NbS3-I, Ge dopant on a S site (GeS) (site 4 of 6), substituted fraction x = 1/24 by DFT-HSE06 => computed widest gap near the Fermi level 0.968 eV, computed gap between filled and empty levels 0.968 eV [lab value: undoped NbS3 (P-1): band gap 1.0 eV (photoconduction edge)]
H6 K1 Mg2 Rb1 [P4/mmm, no. 123], neutral H-site vacancy (VH) (site 2 of 3), 40-atom simulation cell by r2SCAN0 => computed widest gap near the Fermi level 2.284 eV, computed gap between filled and empty levels 2.042 eV, net spin moment of the cell 1 μB, largest spin moment on one atom 0.027 μB
Nb1 O5 V1 [Pnma, no. 62], Cd dopant on a vanadium site (Cd_V), substituted fraction x = 1/4 by DFT-HSE06 (remark: doubtful) => computed widest gap near the Fermi level 1.632 eV
HfTiGe2O8 [Pmmm], N substituting for O (next to 2 Ge and 1 Ti), 1 in 32 by DFT-HSE06 => computed widest gap near the Fermi level 3.030 eV, computed gap between filled and empty levels 3.030 eV, net spin moment of the cell 1 μB, largest spin moment on one atom 0.750 μB
Bi2 O5 Si1 [Cmc21, no. 36], Ga dopant on a Si site (GaSi), substituted fraction x = 1/4 by DFT-PBEsol (remark: doubtful: the moment doesn't fit the electron count, so bands are partly filled on this k-mesh) => computed widest gap near the Fermi level 2.604 eV, computed gap between filled and empty levels 0.000 eV
HfPt2S2Se4 [P3m1] by revM06 => computed widest gap near the Fermi level 2.120 eV, computed gap between filled and empty levels 2.120 eV
Al3 Ga5 Sb8 [Cmm2, no. 35] by DFT-HSE06 => computed widest gap near the Fermi level 1.020 eV, computed gap between filled and empty levels 1.020 eV
Mg3 O8 V2 [Cmce, no. 64], Hf dopant on a vanadium site (Hf_V), substituted fraction x = 1/4 by B3PW91 => computed widest gap near the Fermi level 3.487 eV, computed gap between filled and empty levels 0.859 eV, net spin moment of the cell 1 μB, largest spin moment on one atom 0.335 μB [lab value: undoped Mg3 O8 V2 (Cmce): optical gap 3.85 eV (fundamental absorption boundary, optical absorption)]
Ge6 S3 Se1 Te2 [Pm, no. 6], neutral Se-site vacancy (VSe), 48-atom simulation cell by HISS+SOC => computed widest gap near the Fermi level 0.371 eV, computed gap between filled and empty levels 0.371 eV
Ruddlesden-Popper Sr2TiO4 by DD-r2SCANH => computed widest gap near the Fermi level 4.309 eV, computed gap between filled and empty levels 4.309 eV [lab value: band gap 3.52 eV (powder, 295 K, diffuse reflectance)]
Ba3 Na1 O6 Ta1 [R-3c, no. 167], Zr dopant on a Ta site (ZrTa), substituted fraction x = 1/4 by DFT-HSE06 => computed widest gap near the Fermi level 4.790 eV, computed gap between filled and empty levels 0.000 eV, net spin moment of the cell 1 μB, largest spin moment on one atom 0.134 μB
Al4 As7 In4 P1 [R3m, no. 160] by HISS => computed widest gap near the Fermi level 1.661 eV, computed gap between filled and empty levels 1.661 eV
BiTeO3I [P21/c], Sb substituting for Bi, 1 in 4 by ωB97X => computed widest gap near the Fermi level 7.566 eV, computed gap between filled and empty levels 7.566 eV
Mo2 Se2 Te4 W1 [P-6m2, no. 187] by r2SCAN+rVV10 => computed widest gap near the Fermi level 0.622 eV, computed gap between filled and empty levels 0.622 eV
Ba1 Ni1 O3 [P63mc, no. 186], P dopant on a Ni site (PNi), 25% P doping by DFT-HSE06 => computed widest gap near the Fermi level 1.486 eV, net spin moment of the cell 1 μB, largest spin moment on one atom 0.999 μB
Cd3 S4 Te2 Zn3 [Cm, no. 8], neutral Zn-site vacancy (VZn) (site 1 of 3), 36-atom simulation cell by HISS+SOC (remark: doubtful) => computed widest gap near the Fermi level 1.122 eV, computed gap between filled and empty levels 1.122 eV
Mg7 O8 Zn1 [Cm, no. 8] by BEEF-vdW => computed widest gap near the Fermi level 3.000 eV, computed gap between filled and empty levels 3.000 eV
As1 Bi1 Te4 Tl2 [P2/m, no. 10], neutral interstitial O (O_i), 32-atom simulation cell by AM05 => computed widest gap near the Fermi level 0.355 eV, computed gap between filled and empty levels 0.000 eV
Ag3 As1 S4 [Pmn21, no. 31], Bi dopant on an As site (BiAs), 25% Bi doping by DFT-HSE06 => computed widest gap near the Fermi level 1.026 eV, computed gap between filled and empty levels 1.026 eV
Cd1 S4 Te2 Zn5 [P3m1, no. 156], Se dopant on a Te site (SeTe) (site 1 of 2), substituted fraction x = 1/8 by DSH => computed widest gap near the Fermi level 1.632 eV, computed gap between filled and empty levels 1.632 eV
Be2 Cl3 I1 [Cm, no. 8], neutral Cl-site vacancy (VCl) (site 1 of 3), 36-atom simulation cell by HSE06+D3 => computed widest gap near the Fermi level 2.701 eV, computed gap between filled and empty levels 2.701 eV, net spin moment of the cell 1 μB, largest spin moment on one atom 0.173 μB
Cl2 F1 H1 Sr2 [P-4m2, no. 115], S dopant on a Cl site (SCl), substituted fraction x = 1/16 by r2SCAN+D3(BJ)-ATM => computed widest gap near the Fermi level 3.762 eV, computed gap between filled and empty levels 0.713 eV
S2 Sn1 [I41/amd, no. 141] by DD-RSH-CAM => computed widest gap near the Fermi level 2.490 eV, computed gap between filled and empty levels 2.490 eV [lab value: S2 Sn1 (hexagonal, P-3m1): band gap 2.3 eV]
AgAuCl4, Hg substituting for Ag in a sheet, 1 in 6 by GAM => computed widest gap near the Fermi level 0.924 eV, computed gap between filled and empty levels 0.000 eV